Y2NiZn (space group P4/mmm)
functional: r2SCAN-L
volume: 20.8 Å³/atom

NiAl2O3(O2) (space group C2/c)
functional: r2SCAN+U
volume: 8.8 Å³/atom

GaSnTaO6 (space group P4_2nm)
functional: HSE06 hybrid DFT
volume: 11.2 Å³/atom

ZnSeF6 (space group Pnma)
functional: r2SCAN+rVV10
volume: 13.6 Å³/atom

K3LiBr4 (space group R-3c)
functional: r2SCAN+rVV10
volume: 32.2 Å³/atom

LaScF6 (space group Fm-3m)
functional: r2SCAN meta-GGA
volume: 20.7 Å³/atom

Ca3UO6 (tricalcium uranate) (space group R-3)
functional: r2SCAN meta-GGA
volume: 15.2 Å³/atom
expt.: Ca3UO6 (P21): volume = 14.16 Å³/atom (diffraction)

TaNi2 (space group Fd-3m)
functional: mBEEF
volume: 12.3 Å³/atom
expt.: TaNi2 (I4/mmm): volume = 13.23 Å³/atom (diffraction)

LaSnBr5 (space group P2_1/m)
functional: r2SCAN+rVV10
volume: 33.1 Å³/atom

FrMnCmSe3 (space group Cmcm)
functional: r2SCAN+rVV10
volume: 31.8 Å³/atom

Ti2PdHg (space group P4/nmm)
functional: r2SCAN meta-GGA
volume: 17.3 Å³/atom

Mg3Pt2Au (space group P4/mmm)
functional: r2SCAN meta-GGA
volume: 16.1 Å³/atom